First-principles data

According to DFT (r2SCAN), K3H5P4O14 (C2/c) has a cell volume per atom of 13 Å3/atom. Measurements on K3H5P4O14 (C2/c) find a volume of 12.66 Å³/atom (diffraction).
At the r2SCAN+rVV10 level, ZrThCl₈ (C2) shows a cell volume per atom of 27 Å3/atom.
According to WC, wurtzite ZnO (P63mc) (+3.6% biaxial strain in the (0001) plane) has a cell volume per atom of 12 Å3/atom. In the lab, unstrained ZnO (P63mc) shows a volume of 11.90 Å³/atom (293 K, diffraction).
According to r2SCAN+D4, Ag2CO3 (P1) has a cell volume per atom of 13 Å3/atom. In the lab, Ag2CO3 (P21/m) shows a volume of 12.57 Å³/atom (diffraction).
At the DFT (r2SCAN) level, Be₂Pd (Fddd) shows a cell volume per atom of 10 Å3/atom.
According to hybrid DFT (HSE06), TaKF₆ (Fm-3m) has a cell volume per atom of 24 Å3/atom.
According to DFT-PBEsol, BiAgS₂ (R-3m) has a cell volume per atom of 21 Å3/atom. Experiment gives BiAgS2 (P-3m1) a volume of 22.79 Å³/atom (diffraction).
At the DFT (r2SCAN) level, Co₂TeSe₃ (Pc) shows a cell volume per atom of 19 Å3/atom.
At the r2SCAN+rVV10 level, CoTe2 (P-3m1) shows a cell volume per atom of 22 Å3/atom. Experiment gives CoTe2 (Pnnm) a volume of 21.60 Å³/atom (diffraction).
According to r2SCAN+U+rVV10, RuMnAgBr₆ (P312) has a cell volume per atom of 27 Å3/atom.
According to r2SCAN+rVV10, Pb₃BaSe₄ (Pm-3m) has a cell volume per atom of 31 Å3/atom.
At the hybrid DFT (HSE06) level, Be₂BO₃HF₂ (R32) shows a cell volume per atom of 12 Å3/atom.
At the DFT-PBE level, NaCl-type YSb shows a cell volume per atom of 30 Å3/atom. In experiments on it, the volume is 29.28 Å³/atom (diffraction).
According to r2SCAN+rVV10, SnI₄ (P-43m) has a cell volume per atom of 45 Å3/atom. In experiments on SnI4 (Pa-3), the volume is 46.07 Å³/atom (diffraction).
At the r2SCAN+rVV10 level, Cd₄RbAs₃ (P4/mmm) shows a cell volume per atom of 26 Å3/atom. Experimentally, Cd4RbAs3 (R-3m) has a volume of 26.70 Å³/atom (200 K, diffraction).
According to DFT (r2SCAN), PmMg15Pb8 (F-43m) has a cell volume per atom of 27 Å3/atom.
At the DFT (r2SCAN) level, BiMn₂Sb (P-6m2) shows a cell volume per atom of 23 Å3/atom.
At the DFT-PBE level, ZrSrF₆ (Fm-3m) shows a cell volume per atom of 22 Å3/atom.
According to r2SCAN+rVV10, InPb₂CsO₆ (Immm) has a cell volume per atom of 18 Å3/atom.
According to DFT (r2SCAN), H4Si6CO12 (R-3m) has a cell volume per atom of 17 Å3/atom.
At the DFT (r2SCAN) level, La2RhSiP (P4/nmm) shows a cell volume per atom of 24 Å3/atom.
According to r2SCAN+rVV10, PtKAs (P2₁3) has a cell volume per atom of 25 Å3/atom.
According to DFT (LDA), Cd₂BaSb₂ (P-3m1) has a cell volume per atom of 30 Å3/atom.
According to PET-OMAD-S (machine-learned potential), InTe (Fm-3m) has a cell volume per atom of 29 Å3/atom. Experimentally, it has a volume of 29.22 Å³/atom (diffraction).